- Lu2 Nb1 O8 Ta1 (space group P2): HSE06 computed minimum direct band gap 5.305 eV, optical transition energy (median) 10.04 eV
- Li2Zn2AsP (space group Cm): PBEsol computed minimum direct band gap 0.852 eV
- Hf2 N2 Se1 (space group P-3m1): vdW-DF computed minimum direct band gap 1.922 eV
- Br1 C2 Cs1 N2 Pd1 (space group I4/mmm), at 8 GPa: WC computed minimum direct band gap 0.332 eV
- boron nitride (BN) (space group Fmm2), +1.5% shear strain between [100] and [010]: LDA (VWN) computed minimum direct band gap 4.392 eV [measured: BN (hexagonal (layered), P63/mmc): smallest direct gap 6.42 eV (film, 300 K, photocurrent excitation spectroscopy)]
- Cd1 Mg2 S4 Zn1 (space group P3m1), +1.2% biaxial strain in the (0001) plane: HSE06 computed minimum direct band gap 3.049 eV, reciprocal of the direction-averaged inverse hole effective mass 0.694 m_e, total energy per atom referenced to zero strain 2.049 meV/atom, ⟨σ∥⟩ (tension positive) 1.308 GPa
- Li2 Mg1 Se4 Si1 (space group I-42m): r2SCAN computed minimum direct band gap 2.902 eV
- Cd1 S3 Te2 Zn4 (space group Imm2): HSE06 computed minimum direct band gap 1.733 eV
- Rb2ThAu2S4 (space group C2/m): HSEsol computed minimum direct band gap 1.672 eV
- Ge3 Si11 (space group R3m): r2SCAN+SOC computed minimum direct band gap 1.507 eV
- Be3ZnS2Se2 (space group R3m), -3% biaxial strain in the (0001) plane: WC computed minimum direct band gap 2.214 eV
- Ba1 I1 S1 (space group Immm): HSE06 computed minimum direct band gap 3.352 eV
- As1 Ga6 P5 (space group C222), +0.8% uniaxial strain along [010]: r2SCAN computed minimum direct band gap 1.786 eV
- Cd3 Mg2 Se3 Te2 (space group R3m), -3% biaxial strain in the (10-10) plane: HSE06 computed minimum direct band gap 1.136 eV
- LiCd2GaTe4 (space group I-42m), at 1.5 GPa: HSE06 computed minimum direct band gap 2.217 eV
- Cs2 Sc1 Se4 Y1 (space group P-3m1), +3.6% biaxial strain in the (11-20) plane, other dimensions held: HSE06 computed minimum direct band gap 2.919 eV, total energy per atom referenced to zero strain 21.15 meV/atom, ⟨σ∥⟩ (tension positive) 2.851 GPa